Simulation summary

When the yttrium ruthenium silicide YRuSi (Pnma) is calculated with r2SCAN, the computed band gap is 0.00 eV.

When RbMgBrCl2 (P4/mmm) is calculated with HSE06, the computed band gap is 5.10 eV.

We ran GW (G0W0 from r2SCAN) on the rubidium lead hafnium selenide Rb2PbHfSe4 (P-1) (P-1 ordering) and found that its computed band gap is 2.58 eV.

We ran HSE06 on MgTi2S4 (C2/m) and found that its computed band gap is 0.84 eV.

We ran HSE06 on the iron iridium bromide FeIrBr6 (P-31c) and found that its computed band gap is 1.94 eV.

When the strontium silver fluoride SrAgF6 (P-1) is calculated with HSE06, the computed band gap is 2.06 eV.

When Ga2Al3P3As2 (R3m) (-0.5% (0001) biaxial strain) is calculated with HSEsol, the computed band gap is 1.76 eV.

We ran r2SCAN on Yb4Ge3Si (Pmm2) and found that its computed band gap is 0.00 eV.

When the magnesium zinc aluminum oxide MgZn3Al4O10 (Pmc2_1) (spin-unpolarized) is calculated with r2SCAN, the computed band gap is 2.27 eV.

When the Dy-Cu-Ga compound DyCu3Ga2 (P6/mmm) is calculated with r2SCAN (remark: 4f levels left out), the computed band gap is 0.00 eV.

When the cesium lithium thorium bromide CsLiThBr6 (P-31c) is calculated with HSE06, the computed band gap is 5.62 eV.

We ran r2SCANh on the potassium niobium sulfide K4Nb2S11 (Pca2_1) and found that its computed band gap is 2.27 eV.

When the gallium bismuth phosphide Ga2BiP (I-42d) is calculated with GW (G0W0 from HSE06), the computed band gap is 0.65 eV.

We ran GW (G0W0 from r2SCAN) on HfO2 (P42/nmc) and found that its computed band gap is 6.33 eV. In the lab, HfO2 (phase not stated) shows a band gap of 5.6 eV (approximate, gate dielectric).

We ran HSE06 on Li2Tl2GeTe4 (Fmm2) and found that its computed band gap is 0.98 eV.

When the indium aluminum nitride InAl3N4 (Pm) (+3% (001) biaxial strain) is calculated with GW (G0W0 from PBE), the computed band gap is 3.21 eV.

We ran LDA on Sc3TeS2 (P-3m1) and found that its computed band gap is 0.00 eV.

We ran AM05 on the V-Rh compound VRh (Pm-3m) and found that its computed band gap is 0.00 eV.

We ran HSE06 on C8H4ClNO2 (Pna2_1) and found that its computed band gap is 2.63 eV.

When NbO2F (P212121) is calculated with r2SCAN, the computed band gap is 3.36 eV. Experiment gives NbO2F (alloy, Pm-3m) a band gap of 3.1 eV (diffuse reflectance).

We ran TM on CuGaSeTe (I2_12_12_1) and found that its computed band gap is 0.43 eV. In the lab, CuGaSeTe (I-42d) shows a band gap of 1.4 eV (film, optical transmittance and reflectance).

When CrSAt (Pmmn) is calculated with HSE06, the computed band gap is 0.97 eV.

When Zn2(O2)F4 (C2/m) is calculated with HSE06, the computed band gap is 5.01 eV.

We ran r2SCAN+rVV10 on Ba2Al2Sb3 (C2/m) and found that its computed band gap is 0.00 eV.